DFT results

At the r2SCAN level, WC-type niobium nitride (NbN) shows a volume at 300 K of 10.94 Å³/atom, a density at 300 K of 8.11 g/cm³, a static bulk modulus of 330 GPa, a bulk modulus at 0 K of 324 GPa, a bulk modulus at 300 K of 321 GPa and a heat capacity at constant pressure at 300 K of 37.0 J/(mol K). Measurements on it find a volume of 10.44 Å³/atom (diffraction). Measurements on NbN (B1 (NaCl), Fm-3m) find a density of 8.43 g/cm³. Measurements on NbN (hexagonal epsilon-NbN, P63/mmc) find a bulk modulus of 360 GPa (powder, synchrotron XRD in diamond-anvil cell). Measurements on NbN (phase not stated) find a heat capacity of 38.99 J/(mol K) (298.15 K). According to r2SCAN, a-Zr$_{0.8}$Cu$_{0.2}$ (remark: a learned potential made the glass) has a states at Fermi level of 1 per eV per atom and a bare Sommerfeld coefficient of 2.9 ×10⁻⁴ k_B/K per atom. According to PBEsol+DMFT, In$_3$TiSn$_2$O$_6$ (C2/m, monoclinic) (C2/m chemical order, 56% hetero-pairs) has an electronic heat capacity coefficient γ of 8.09 mJ/(mol K²). At the PBEsol+DMFT level, alpha-titanium (Ti) (ε_[1$\bar{1}$00] = -1.6%, uniaxial) shows an electronic heat capacity coefficient γ of 2.665 mJ/(mol K²). As measured, unstrained Ti (P63/mmc) has a Sommerfeld coefficient of 3.3 mJ/(mol K²) (low temperature). At the r2SCAN level, Ba$_6$IrGa (Pm, monoclinic) shows an energy above hull of 77 meV/atom, a cohesive energy of 2.97 eV/atom, a states at Fermi level of 0.75 per eV per atom, an unenhanced Sommerfeld coefficient of 14.16 mJ/(mol K²), a density of 4.56 g/cm³ and a formation energy with spin-orbit coupling of -0.188 eV/atom. At the r²SCAN+rVV10 level, Nb$_4$PTe$_4$ (Pbam, orthorhombic) shows an energy above hull of 0.0 meV/atom, a cohesive energy of 5.24 eV/atom, a states at Fermi level of 0.30 per eV per atom, an unenhanced Sommerfeld coefficient of 6.39 mJ/(mol K²), a density of 6.46 g/cm³ and a formation energy with spin-orbit coupling of -0.717 eV/atom. According to r²SCAN+U, calcium ferrite (CaFe2O4) (Cmcm, orthorhombic) has a vibrational entropy (50 K) of 4.2 J/(mol K), a vibrational entropy (100 K) of 23.8 J/(mol K), a vibrational entropy (200 K) of 79.1 J/(mol K), a vibrational entropy (298 K) of 128.8 J/(mol K), a vibrational entropy (600 K) of 235.9 J/(mol K) and a vibrational entropy (1000 K) of 322.0 J/(mol K). In experiments on CaFe2O4 (Pnma), the standard entropy is 145.4 J/(mol K) (298.15 K, evaluated compilation). At the r2SCAN level, La$_{17}$Al$_4$V$_9$N$_{33}$ (F$\bar{4}$3m, cubic) shows an energy above hull of 9 meV/atom, a cohesive energy of 6.00 eV/atom, a states at Fermi level of 0.31 per eV per atom, an unenhanced Sommerfeld coefficient of 45.4 mJ/(mol K²) and a density of 5.87 g/cm³.